First-principles data

compound & space group & system & method & remark & static dielectric constant & lab value \\
\hline
Sr2CaO3 & Fddd & - & DFT (r2SCAN) & - & 17.1 & - \\
MgCdZn2TeS3 & Cm & - & DFT (PBEsol) & doubtful & 9.6 & - \\
La2OSeF2 & P63/m & - & DFT (r2SCAN) & - & 15.5 & - \\
SrP7 & P21/c & - & DFT (r2SCAN) & - & 11.1 & - \\
cubic perovskite potassium zinc fluoride & - & - & revPBE & - & 11.6 & static permittivity = 8.6 (single crystal, infrared reflectivity at room temperature) \\
NaLuS2 & R-3m & +3% biaxial strain in the (0001) plane, other dimensions held & DFT (r2SCAN) & - & 13.8 & - \\
ScBiS2 & P1 & - & r²SCAN and r²SCAN+rVV10 & - & 21.0 & - \\
BeZnGe2N4 & I-4 & - & DFT (r2SCAN) & - & 9.7 & - \\
tin(II) bromide & Pnma & - & r²SCAN and r²SCAN+rVV10 & - & 31.4 & - \\
Al2S3 & Cc & - & DFT (PBEsol) & - & 9.4 & - \\
cubic zinc peroxide & - & ε_biax = -0.5% in the (110) plane & DFT (r2SCAN) & - & 9.8 & - \\
barium nickel tantalate & P-3m1 & - & r²SCAN+U and HSE06 & - & 25.8 & static permittivity = 23 (perovskite, ceramic, microwave frequency) \\
aluminum antimonide & F-43m & ε_biax = -1.5% in the (110) plane & DFT (r2SCAN) & - & 11.4 & unstrained AlSb (F-43m): static permittivity = 11 (300 K) \\
MgSe2O5 & Pbcn & - & DFT (r2SCAN) & - & 8.7 & - \\
Mg3Al2Si3O12 & Ia-3d & - & DFT (r2SCAN) & - & 13.1 & - \\
Bi4O9B2 & P21/c & - & HSE06+D3 & - & 40.0 & - \\
PtNa2Se2 & Cmc21 & - & DFT (PBEsol) & - & 13.4 & - \\
AgScSe2 & P-3m1 & - & r²SCANh & - & 21.9 & - \\
NbLaBa2O6 & R-3 & - & DFT (r2SCAN) & - & 60.1 & NbLaBa2O6 (phase not stated): static permittivity = 37.4 (ceramic, at 7.2 GHz) \\
TlNaO2 & R-3m & - & DFT (r2SCAN) & - & 13.4 & - \\
CaBa2TeO6 & Fm-3m & - & DFT (r2SCAN) & - & 17.1 & - \\
iodine pentoxide & P21/c & - & DFT (r2SCAN) & - & 30.2 & - \\
PtSe2O5 & C2/c & - & r²SCAN and r²SCAN+rVV10 & - & 6.7 & - \\
Ta4Ca5O15 & P-3c1 & - & DFT (r2SCAN) & - & 33.9 & - \\